BaZnSnS4 in I-4
functional: vdW-DF-cx
volume: 26.7 Å³ per atom
experiment: BaZnSnS4 (Fdd2): volume = 26.78 Å³/atom (diffraction)

potassium calcium fluoride in R-3c
functional: r2SCAN
volume: 16.7 Å³ per atom

L12 TaIr3
functional: SCAN
volume: 14.3 Å³ per atom
experiment: volume = 14.70 Å³/atom (diffraction)

Hf2TaC3 in P-3m1
functional: PBEsol
volume: 11.7 Å³ per atom

Ti3Rh5 in Pbam
functional: r2SCAN
volume: 14.3 Å³ per atom
experiment: volume = 14.24 Å³/atom (diffraction)

NaCl-type barium sulfide, -1.5% equibiaxial strain in (111)
functional: PET-OMat-S (machine-learned potential)
volume: 33.1 Å³ per atom
experiment: unstrained BaS (Fm-3m): volume = 32.58 Å³/atom (diffraction)

Li3AgBr4 in Pm-3m
functional: PET-OMAD-S (machine-learned potential)
volume: 21.2 Å³ per atom

potassium sulfate in P6_3mc
functional: r2SCAN
volume: 16.8 Å³ per atom
experiment: K2SO4 (Pnma): volume = 15.36 Å³/atom (200 K, diffraction)

CsNaB2Se6 in P1
functional: r²SCAN+rVV10
volume: 26.4 Å³ per atom

calcium tungstate in I4_1/a
functional: PET-OMAD-S (machine-learned potential)
volume: 12.8 Å³ per atom
experiment: volume = 13.04 Å³/atom (298 K, diffraction)

double perovskite strontium magnesium tungstate in I4/m
functional: r2SCAN
volume: 12.4 Å³ per atom

Tb2RhSi3 in P6/mmm
functional: r2SCAN
volume: 19.2 Å³ per atom

Ba3Ta5N10 in Cm
functional: PBE
volume: 15.4 Å³ per atom

Zn4Te3Se in P-43m
functional: PET-OMAD-S (machine-learned potential)
volume: 26.6 Å³ per atom

RhPb2 in I4/mcm
functional: r2SCAN
volume: 22.2 Å³ per atom
experiment: volume = 21.64 Å³/atom (diffraction)

TaMoS4 in P3m1
functional: rev-vdW-DF2
volume: 18.7 Å³ per atom